First-principles data

Q: What does r2SCAN meta-GGA give for LuRu₂Si₂ (space group #139)?
A: The energy above hull is 0.0 meV/atom, the cohesive energy is 6.18 eV/atom, the states at Fermi level is 0.43 per eV per atom, the unenhanced Sommerfeld coefficient is 5.10 mJ/(mol K²) and the density is 8.93 g/cm³.

Q: What does r2SCAN meta-GGA give for Y₃Mg₂Ir₂PtZn (space group #38)?
A: The energy above hull is 4 meV/atom, the cohesive energy is 4.95 eV/atom, the states at Fermi level is 0.60 per eV per atom, the unenhanced Sommerfeld coefficient is 12.78 mJ/(mol K²), the density is 8.81 g/cm³ and the formation energy with spin-orbit coupling is -0.802 eV/atom.

Task: estimate the r2SCAN meta-GGA result for HfNbMnFe (space group #99).
Answer: energy above hull 144 meV/atom, cohesive energy 5.20 eV/atom, states at Fermi level 0.27 per eV per atom, unenhanced Sommerfeld coefficient 2.60 mJ/(mol K²), density 10.68 g/cm³ and formation energy with spin-orbit coupling -0.032 eV/atom

In the lab, SnS2 (P-3m1) shows a heat capacity of 70.11 J/(mol K) (298.15 K, evaluated compilation).
Q: What does r2SCAN+rVV10, harmonic, at constant volume give for 4H-tin disulfide (SnS2) (space group #186) (element: Sn)?
A: The harmonic heat capacity at 298 K by r2SCAN is 67.8 J/(mol K).

Q: What does r2SCAN+rVV10 give for ZnTiF₆·6H₂O (space group #148)?
A: The vibrational entropy (50 K) is 49 J/(mol K), the vibrational entropy (100 K) is 133 J/(mol K), the vibrational entropy (200 K) is 296 J/(mol K), the vibrational entropy (298 K) is 434 J/(mol K), the vibrational entropy (600 K) is 738 J/(mol K) and the vibrational entropy (1000 K) is 996 J/(mol K).

Task: estimate the ab initio molecular dynamics (r2SCAN, at a learned potential's melting point) result for BaIn₄ (space group #139).
Answer: heat of fusion by ab initio dynamics 90.5 kJ/mol, change of volume on melting 7.9 %, volume of the crystal at the calculated melting point, by ab initio dynamics 32.64 Å³ per atom, density of the melt at the calculated melting point, by ab initio dynamics 5.63 g/cm³, mean diffusion coefficient of the melt's atoms at the calculated melting point, by ab initio dynamics 2.9 10⁻⁵ cm²/s and density of states at the Fermi level of the melt at the calculated melting point, by ab initio dynamics 0.54 per eV and atom

Experiment gives TiTeSe (CdI2 type, P-3m1) a density of 5.79 g/cm³ (X-ray diffraction).
Q: What does r2SCAN+rVV10 give for TiTeSe (space group #10)?
A: The energy above hull is 15 meV/atom, the cohesive energy is 4.44 eV/atom, the states at Fermi level is 0.30 per eV per atom, the unenhanced Sommerfeld coefficient is 2.10 mJ/(mol K²), the density is 5.67 g/cm³ and the formation energy with spin-orbit coupling is -1.060 eV/atom.

Task: estimate the r2SCAN meta-GGA result for Nb₄CoP (space group #124).
Answer: vibrational entropy (50 K) 9.0 J/(mol K), vibrational entropy (100 K) 46.2 J/(mol K), vibrational entropy (200 K) 119.4 J/(mol K), vibrational entropy (298 K) 172.2 J/(mol K), vibrational entropy (600 K) 271.8 J/(mol K) and vibrational entropy (1000 K) 347.4 J/(mol K)

Task: estimate the r2SCAN meta-GGA result for Ba₂ZrF₈ (space group #62).
Answer: isochoric heat capacity (50 K) 59 J/(mol K), isochoric heat capacity (100 K) 128 J/(mol K), isochoric heat capacity (200 K) 207 J/(mol K), isochoric heat capacity (298 K) 239 J/(mol K), isochoric heat capacity (600 K) 264 J/(mol K) and isochoric heat capacity (1000 K) 271 J/(mol K)

Task: estimate the r2SCAN+rVV10 result for VW₂Te₂Se₄ (space group #156).
Answer: energy above hull 97 meV/atom, cohesive energy 4.67 eV/atom, states at Fermi level 0.05 per eV per atom, unenhanced Sommerfeld coefficient 1.08 mJ/(mol K²), density 7.99 g/cm³ and formation energy with spin-orbit coupling -0.476 eV/atom

Q: What does r2SCAN meta-GGA give for a-B₀.₃₅Fe₀.₃₅Ni₀.₃ (remark: a learned potential made the glass)?
A: The vibrational entropy at 300 K is 2.68 k_B per atom and the zero-point energy is 57.8 meV/atom.

Q: What does r2SCAN+U give for MgMnO2 (space group R-3m)?
A: The vibrational entropy (50 K) is 2.0 J/(mol K), the vibrational entropy (100 K) is 12.4 J/(mol K), the vibrational entropy (200 K) is 44.0 J/(mol K), the vibrational entropy (298 K) is 72.8 J/(mol K), the vibrational entropy (600 K) is 134.4 J/(mol K) and the vibrational entropy (1000 K) is 183.6 J/(mol K).

In the lab, RuO2 (P42/mnm) shows a Sommerfeld coefficient of 5.13 mJ/(mol K²) (from 1.1 to 10 K, from the heat capacity, on a single crystal).
Task: estimate the PBEsol+DMFT result for RuO₂ (ruthenium dioxide) (space group #136) (+1.12% [100]/[001] shear strain).
Answer: electronic heat capacity coefficient γ 13.596 mJ/(mol K²)

Task: estimate the r2SCAN meta-GGA result for Hf₃Ni₂IrGa₃ (space group #189).
Answer: energy above hull 58 meV/atom, cohesive energy 5.60 eV/atom, states at Fermi level 0.47 per eV per atom, unenhanced Sommerfeld coefficient 10.08 mJ/(mol K²), density 12.29 g/cm³ and formation energy with spin-orbit coupling -0.710 eV/atom

Experiment gives BaSi2 (Pnma) a linear thermal expansion coefficient of 8.2 10⁻⁶/K (293 to 923 K).
Q: What does PET-OMAD-S (machine-learned potential) give for SrSi2-type barium disilicide (BaSi2)?
A: The mean linear thermal expansion coefficient at 300 K is 12.08 10⁻⁶/K, the mean Grüneisen parameter at 300 K is 1.204, the heat capacity at constant pressure at 300 K is 69.63 J/(mol K) and the entropy at 298.15 K is 96.90 J/(mol K).

Q: What does PBEsol+DMFT give for NbAgGe2 (space group P4/nmm)?
A: The electronic heat capacity coefficient γ is 3.880 mJ/(mol K²).

Measurements on YRh4B4 (P42/nmc) find a Sommerfeld coefficient of 27.99 mJ/(mol K²) (CeCo4B4 type, heat capacity).
Q: What does PBEsol with the coupling to phonons give for primitive tetragonal YRh₄B₄?
A: The Sommerfeld coefficient γ is 23.13 mJ/(mol K²).

Task: estimate the PBEsol+DMFT result for BaTaNb₃O₆ (space group #139).
Answer: electronic heat capacity coefficient γ 7.08 mJ/(mol K²)

Task: estimate the r2SCAN meta-GGA result for ordered InP₀.₂₅As₀.₅Sb₀.₂₅ (space group #111).
Answer: lowest optical phonon at the zone centre (negative if imaginary) 51.08 cm⁻¹, mean linear thermal expansion coefficient at 300 K 5.001 10⁻⁶/K, mean Grüneisen parameter at 300 K 0.627, heat capacity at constant pressure at 300 K 47.38 J/(mol K) and entropy at 298.15 K 76.84 J/(mol K)

Q: What does r2SCAN meta-GGA give for Ag3GeF7 (space group Cm)?
A: The isochoric heat capacity (50 K) is 88 J/(mol K), the isochoric heat capacity (100 K) is 143 J/(mol K), the isochoric heat capacity (200 K) is 207 J/(mol K), the isochoric heat capacity (298 K) is 236 J/(mol K), the isochoric heat capacity (600 K) is 263 J/(mol K) and the isochoric heat capacity (1000 K) is 271 J/(mol K).

Task: estimate the a learned potential, harmonic, at constant volume, on a structure that the potential relaxed and DFT didn't result for Sc₉Ta₃Mo₈Ge₄Si₁₂ (space group #6) (element: Ge).
Answer: harmonic heat capacity at 298 K by a learned potential 788 J/(mol K)

Task: estimate the r2SCAN meta-GGA result for La5Sn2C2 (space group Pbam).
Answer: energy above hull 5 meV/atom, cohesive energy 5.24 eV/atom, states at Fermi level 0.29 per eV per atom, unenhanced Sommerfeld coefficient 6.21 mJ/(mol K²), density 6.21 g/cm³ and formation energy with spin-orbit coupling -0.642 eV/atom

Task: estimate the r2SCAN meta-GGA result for LaYRhZn (space group #216).
Answer: energy above hull 99 meV/atom, cohesive energy 4.26 eV/atom, states at Fermi level 0.57 per eV per atom, unenhanced Sommerfeld coefficient 5.40 mJ/(mol K²) and density 7.19 g/cm³

Task: estimate the r2SCAN meta-GGA result for Ni₄Pt₂Ge (space group #1).
Answer: energy above hull 86 meV/atom, cohesive energy 4.96 eV/atom, states at Fermi level 0.94 per eV per atom, unenhanced Sommerfeld coefficient 15.61 mJ/(mol K²), density 13.21 g/cm³ and formation energy with spin-orbit coupling -0.119 eV/atom